First-principles data

Task: estimate the HSE06 hybrid DFT result for AuOF in R-3.
Answer: calculated band-gap energy 3.23 eV

Task: estimate the HSE06+D3 result for monoclinic Hg3Se2Br2 in C2/m.
Answer: calculated band-gap energy 2.26 eV
Experimentally, Hg3Se2Br2 (C2/m) has a band gap of 2.22 eV (direct).

Q: What does r2SCAN+D3(BJ)-ATM+SOC give for hexagonal zirconium tantalum silicide (ZrTaSi) in P-62m?
A: The calculated band-gap energy is 0.00 eV.

Q: What does HISS give for rock-salt indium arsenide in Fm-3m (+1% isotropic strain within the (001) plane)?
A: The calculated band-gap energy is 0.00 eV.
When unstrained InAs (sphalerite, F-43m) is measured, the band gap is 0.36 eV (at Γ).

Q: What does HSE06 hybrid DFT give for monoclinic Cd5ZnS4Se2 in Cm?
A: The calculated band-gap energy is 1.92 eV.

Q: What does HSE06 hybrid DFT give for trigonal dihafnium sulfide in P-3m1?
A: The calculated band-gap energy is 0.00 eV.

Q: What does r2SCAN meta-GGA give for monoclinic barium arsenide (BaAs3) in C2/m (+1.6% isotropic strain within the (001) plane)?
A: The calculated band-gap energy is 0.00 eV.

Task: estimate the r2SCANh result for Ca8Ti15GeO40 in Cm.
Answer: calculated band-gap energy 4.23 eV

Q: What does r2SCAN meta-GGA give for Ba5SrO6 in C2/m?
A: The calculated band-gap energy is 2.52 eV.

Q: What does HSE06 hybrid DFT give for tetragonal ordered TlIn0.5Ga0.5Se2 in I-4?
A: The calculated band-gap energy is 2.32 eV.

Task: estimate the HSE06 hybrid DFT result for triclinic gold indium gallium oxide (AuIn7Ga24O48) in P1.
Answer: calculated band-gap energy 2.65 eV

Q: What does HSE06 hybrid DFT give for rhombohedral calcium cadmium selenide (Ca4CdSe5) in R-3m?
A: The calculated band-gap energy is 3.05 eV.

Task: estimate the WC result for triclinic In5GaAs3PSb2 in P1 ((010) in-plane biaxial strain of +2.4%, no out-of-plane cell relaxation).
Answer: calculated band-gap energy 0.00 eV

Q: What does LDA+SOC give for tetragonal Ca2MgNP in P4/mmm?
A: The calculated band-gap energy is 0.00 eV.

Q: What does r2SCAN+rVV10 give for orthorhombic silver niobium sulfide (Ag2Nb2S5) in Pnma?
A: The calculated band-gap energy is 0.34 eV.

Q: What does r2SCAN meta-GGA give for SrCu2Sb2 in C2/m?
A: The calculated band-gap energy is 0.00 eV.
Experimentally, SrCu2Sb2 (P4/nmm) has a band gap of 0 eV (a metal, no gap).